First-principles data

At the r2SCAN shifted to the HSE06 gap level, TcU₃Rb₂O₁₂ [R-3m] shows a theoretical absorption onset relative to the band gap of 0.19 eV, a direct absorption edge (α = 10 μm⁻¹) of 3.48 eV, an α at 589 nm (direct transitions only) of 0.00 per μm and an ideal solar conversion efficiency of a 0.5 micron thick PV cell without phonon-assisted absorption of 8.1 %.

At the PET-OMat-S (machine-learned potential) level, beta-diniobium nitride [P-31m] shows a lowest zone-centre optic mode frequency (negative when imaginary) of 134.2 cm⁻¹.

According to vdW-DF2, tantalum phosphide [I4₁md] ((001)-plane biaxial strain: +0.8%) has a lowest zone-centre optic mode frequency (negative when imaginary) of 123.5 cm⁻¹.

At the HSE06 + spin-orbit coupling level, mobile electrons in InMgF₃ [C2/m] shows a Seebeck coefficient (1e+18 cm⁻³ doping, 300 K) of -577 μV K⁻¹, a Seebeck coefficient (1e+19 cm⁻³ doping, 300 K) of -380 μV K⁻¹ and a Seebeck coefficient (1e+20 cm⁻³ doping, 300 K) of -196 μV K⁻¹.

At the r2SCAN meta-GGA level, Sn₁₂Pd₄Sr [Im-3] shows a DOS at E_F with SOC of 0.44 per eV per atom.

At the Boltzmann equation in the hybrid HSE06 level, V₄CdO₁₁ [Cmcm] (temperature: 300) shows an average κ_L at 300 K (HSE06, BTE) of 1.90 W/mK, a κ_L along the lowest-κ direction at 300 K (HSE06, BTE) of 0.80 W/mK and a ratio of κ_L along the most conductive direction to that along the least conductive at 300 K (Boltzmann transport, HSE06) of 4.28.

At the BLYP level, Pd3Si [Pnma] shows an a of 5.969 angstrom, a lattice constant b of 7.742 angstrom and a cell parameter along the c axis of 5.470 angstrom. When Pd3Si (Pnma) is measured, a = 5.735, b = 7.555, c = 5.26 Å (diffraction, on the paper's own axes).

At the r2SCAN + spin-orbit coupling level, mobile electrons in TaCu₃Te₂Se₂ [Cmm2] (remark: The undoped crystal's own electrons and holes change the coefficient by 10 μV/K or more up to 10¹⁸ per cm³ at 900 K, and the second set's often at heavier doping and lower temperature too. Those values hang on the gap, and on giving electrons and holes the same relaxation time. r2SCAN usually makes a gap too narrow. HSE06 gives these bands a gap of 1.73 eV) shows a Seebeck coefficient (1e+18 cm⁻³ doping, 300 K) of -592 μV K⁻¹, a Seebeck coefficient (1e+19 cm⁻³ doping, 300 K) of -396 μV K⁻¹, a Seebeck coefficient (1e+20 cm⁻³ doping, 300 K) of -216 μV K⁻¹ and a Seebeck coefficient (1e+21 cm⁻³ doping, 300 K) of -71 μV K⁻¹.